Simulation summary

TiFeAs (P4/nmm); DFT (r2SCAN); antiferromagnetic ordering temperature: 1340 K; MFA critical temperature T$_c$: 2140 K; Θ$_{CW}$: 1890 K; magnon bandwidth: 955 meV
Nb$_5$Fe$_4$Si$_4$ (I4/m); DFT (r2SCAN); maximum spin moment within an atomic sphere: 2.60 Bohr magnetons; energy of the lowest competing magnetic order relative to the lowest altermagnetic order: -270 meV per magnetic atom
Ca$_2$Zn$_2$SeTe$_3$ (Cm); DFT (PBEsol); volume: 28.7 Å³ per atom
cesium tetrabromocuprate(II) (P4/mmm); r2SCAN+rVV10; conduction-band effective mass parallel to the ab plane: 26 m_e
LiVO$_2$(TeO$_3$) (P2$_1$2$_1$2$_1$), oxygen-site vacancy, 4a site at x = 0.18, y = 0.68, z = 0.08, growth conditions giving the lowest defect formation energy; r2SCAN with HSE06 band edges (remark: further charges may be stable); E$_{form}$ (E$_F$ at midgap): 0.17 eV
Ni$_6$ZnP (R$\bar{3}$m); DFT (r2SCAN); free-carrier plasma frequency: 3.98 eV; rms band velocity at the Fermi level: 2.88 ×10⁵ m/s; interconnect figure of merit ρλ: 9.94 ×10⁻¹⁶ Ω m²; minimum unscreened plasma frequency: 3.88 eV; maximum plasma frequency: 4.17 eV; ρλ along the most favorable axis: 9.69 ×10⁻¹⁶ Ω m²
CaMgGa$_2$Al (I$\bar{4}$m2); DFT (r2SCAN); electronic DOS in a window of about ±0.2 eV centered on the Fermi energy: 0.216 states/eV per atom; polarization-averaged intraband plasma energy: 4.644 eV; ω$_p$ (basal plane): 5.147 eV; free-carrier plasma energy in the c direction: 3.422 eV; mean ρ$_0$ × λ over crystal directions: 20.89 10⁻¹⁶ Ω m²; ρλ figure of merit for basal-plane transport: 17.21 10⁻¹⁶ Ω m²
SrBiAlS4 (P21/m); hybrid DFT (HSE06); calculated E$_{gap}$: 2.61 eV
Hf$_4$GeSi (P4/mcc); DFT (r2SCAN); ΔE$_f$: -0.75 eV per atom
fluorite-type PtAl2 (Fm-3m); DFT (r2SCAN); Wulff-shape surface energy Σγ_hkl A$_{hkl}$/ΣA_hkl: 1.39 J/m^2; Wulff shape flatness: 1; crystal elongation from the Wulff construction: 1; equilibrium crystal shape (ECS) sphericity Ψ: 0.93; formation energy ΔE$_f$ for a 5 nm crystallite: -0.774 eV per atom
La$_4$N$_2$S$_2$Se (C2/m); PET-OMat-S (machine-learned potential); bulk elastic modulus: 59 GPa
CaRhIrO$_6$ (P$\bar{3}$1c); hybrid DFT (HSE06); calculated smallest direct gap: 0.88 eV
Y$_3$Ag$_2$Zn$_9$ (001) surface (Immm), top layer Y, then 2 Zn; DFT (r2SCAN); vertical relaxation of surface yttrium (negative towards the centre of the slab): -0.10 Å
calcium magnesium silicide (Pnma); DFT (PBEsol); longitudinal acoustic velocity (v$_L$): 6.89 km/s; S-wave velocity V$_S$: 4.28 km/s; Debye temperature: 498 K
scandium orthotantalate (Pnc2), magnesium on the scandium site; DD-RSH-CAM (remark: further charges may be stable); (+/0) thermodynamic transition level above the valence band edge: 1.50 eV; (+/0) thermodynamic transition level below the conduction band edge: 4.86 eV; (0/−) thermodynamic transition level above the valence band edge: 1.89 eV; (0/−) thermodynamic transition level below the conduction band edge: 4.47 eV
Ta$_2$CSe$_2$ (P$\bar{3}$m1); hybrid DFT (HSE06); calculated E$_{gap}$: 0.00 eV
AgAlTe2 (R-3m); DFT (PBEsol); volume: 29.2 Å³ per atom; vs observed: AgAlTe2 (I-42d): volume = 29.31 Å³/atom (diffraction)
AgIn$_3$Se$_5$ (P1); r2SCAN+rVV10; C$_{24}$: -5.8 GPa; C$_{25}$: 0.0 GPa; C$_{26}$: -0.5 GPa; C$_{34}$: 6.0 GPa; C$_{35}$: 2.5 GPa; C$_{36}$: 0.6 GPa
BaCaMgSbP (Cmc2$_1$), n-type carriers; HSE06 + spin-orbit coupling; thermopower at 300 K for a doping level of 1e+18 cm⁻³: -396 μV/K; thermopower at 300 K for a doping level of 1e+19 cm⁻³: -206 μV/K; thermopower at 300 K for a doping level of 1e+20 cm⁻³: -66 μV/K; thermopower at 300 K for a doping level of 1e+21 cm⁻³: -18 μV/K
Pd2As (Cmc21), electrons; HSE06 + spin-orbit coupling; peak τ-scaled power factor σS²/τ at 300 K: 0.61 ×10¹⁰ W/(m K² s); peak τ-scaled power factor σS²/τ at 600 K: 0.40 ×10¹⁰ W/(m K² s); peak τ-scaled power factor σS²/τ at 900 K: 0.16 ×10¹⁰ W/(m K² s)
Sr$_2$InGeSe$_5$ (Cmc2$_1$); r2SCAN+rVV10; closest Ge–Se contact distance: 2.38 Å; closest In–Se contact distance: 2.62 Å; closest Sr–Se contact distance: 3.12 Å
HfPt$_6$Cu (P4/mmm); DFT (r2SCAN); closest Pt–Cu contact distance: 2.75 Å; Pt–Pt nearest-neighbor distance: 2.75 Å; closest Hf–Pt contact distance: 2.79 Å
Y$_5$Re$_2$O$_{12}$ (C2/m); DFT (r2SCAN); energy above the ground-state hull: 0.0 meV per atom; cohesive energy E$_c$: 6.86 eV per atom; ρ$_{calc}$: 6.74 g cm⁻³; formation energy E$_f$ calculated with spin–orbit coupling (SOC): -3.176 eV per atom
xenon(II) fluoride (I4/mmm), under 2 GPa pressure; HSE06+BSE; binding energy of the lowest zero-momentum exciton: 2.713 eV; optical gap (lowest bright exciton): 3.206 eV